Reported measurements

formula & method & unit cell volume \\
\hline
FeH16C4N2Cl4 (Pbca, Z = 4, 110 K, diffraction) & experiment & 1122 Å³, or 10.39 Å³ per atom \\
LaB6 (Pm-3m, 7 atoms per cell, diffraction) & experiment & 71.84 Å³, or 10.26 Å³ per atom \\
Er2Mn2O7 (Fd-3m, Z = 8, powder) & experiment & 961.2 Å³, or 10.92 Å³ per atom \\
Mn5As3ClO12 (P63/m, 42 atoms per cell, 296 K, diffraction) & experiment & 526.2 Å³, or 12.53 Å³ per atom \\
Sc (close-packed hexagonal, P63/mmc, 2 atoms per cell) & experiment & 49.91 Å³, or 24.96 Å³ per atom \\
C20H17NO8S2 (P1, 48 atoms per cell, 294 K, diffraction) & experiment & 540.5 Å³, or 11.26 Å³ per atom \\
Ce3AlN (Pm-3m, 5 atoms per cell, X-ray powder diffraction) & experiment & 125.8 Å³, or 25.17 Å³ per atom \\
LiF (NaCl type, Fm-3m, Z = 4) & experiment & 64.84 Å³, or 8.10 Å³ per atom \\
MgZn2 (C14 Laves, P63/mmc, 12 atoms per cell) & experiment & 198 Å³, or 16.50 Å³ per atom \\
C10H8CoN2S2 (C2/c, 92 atoms per cell, 298 K, diffraction) & experiment & 1210 Å³, or 13.15 Å³ per atom \\
NaAl11O17 (beta alumina, P63/mmc, Z = 2, nominal formula, Na-rich in practice) & experiment & 609.7 Å³, or 10.51 Å³ per atom \\
NbS2 (rhombohedral, R3m, hexagonal axes, Z = 3) & experiment & 171.8 Å³, or 19.09 Å³ per atom \\